Formula, Space group, Case, Theory, Remark, Result, experiment
S3 Sc4, R-3m, -, r2SCAN, -, bulk modulus B0 91 GPa, -
C4H3N3O4, P21/c, -, r2SCAN+rVV10, -, energy offset between the first and second valence bands 0.00 eV, -
Mg3RuO5, Cmc21, -, r2SCAN, the magnetic order is undecided, net magnetization 0.2 μB per atom, -
Cu1 Si1 Sr2, Amm2, -, r2SCAN, -, Cu-site Vzz -7.03 ×10²¹ V/m²; copper electric field gradient (EFG) asymmetry parameter 0.09; magnitude of e²qQ/h at the Cu site 37.4 MHz; highest Cu NQR frequency 18.7 MHz; Si-site Vzz 2.49 ×10²¹ V/m²; silicon electric field gradient (EFG) asymmetry parameter 0.27, -
Cu3Sn, Pm-3m, -, r2SCAN, -, atomic volume 14 Å³/atom, "Cu3Sn (Cmcm): volume = 14.29 Å³/atom (293 K, diffraction)"
SrGa3CmO7, Cmm2, -, r2SCAN, -, atomic volume 14 Å³/atom, -
C15H18F2O4, P21, -, r2SCAN+rVV10, -, convex hull distance ΔE_hull 209 meV/atom; cohesive energy (E_coh) 4.75 eV per atom; theoretical density 1.50 g cm⁻³, -
Ta2Se, P4/nmm, -, r2SCAN+rVV10, -, "plasma frequency 2.85 eV; RMS Fermi velocity 3.00 ×10⁵ m/s; bulk resistivity × electron mean free path 20.7 ×10⁻¹⁶ Ω m²; ħω_p,min 2.18 eV; largest intraband plasma frequency 3.13 eV; ρ0λ along the best axis 17.8 ×10⁻¹⁶ Ω m²", -
C6H2PO2F5, P21, -, r2SCAN+rVV10, -, formation energy from the elements -1.0 eV per atom, -
C12H18Br4, Cc, "selenium incorporated on the bromine sublattice (SeBr), 4a site at (0.29, 0.46, 0.64)", r2SCAN+rVV10 with HSE06 band edges, -, (+1/0) donor level above the valence band 0.25 eV; (+1/0) donor level below the conduction band 5.11 eV; (0/−1) acceptor level above the valence band 2.81 eV; (0/−1) acceptor level below the conduction band 2.55 eV, -
Ba7 Br2 Cl12, P-6, -, r2SCAN+rVV10, -, conduction-band effective mass 0.65 m_0, -
B3 Ir7 Y2, P6/mmm, -, r2SCAN, -, ρλ along the worst axis 21.1 ×10⁻¹⁶ Ω m², -
hcp Ta, P63/mmc, -, r2SCAN, -, computed electronic band gap 0.0 eV, "Ta (Im-3m): band gap = 0 eV (a metal, no gap)"
Pd1 Ta1 Zn2, P4/mmm, -, r2SCAN+SOC, -, formation energy from the elements -0.3 eV per atom, -
K3Ag2PuBr9, C2/m, -, r2SCAN+U, -, average K Bader charge 0.89 e; average Ag Bader charge 0.58 e; average Pu Bader charge 2.01 e; average Br Bader charge -0.65 e, -
Sn2TiS3Se3, P3m1, -, rVV10, -, computed smallest valence-to-conduction band gap at the same k-point 0.348 eV, -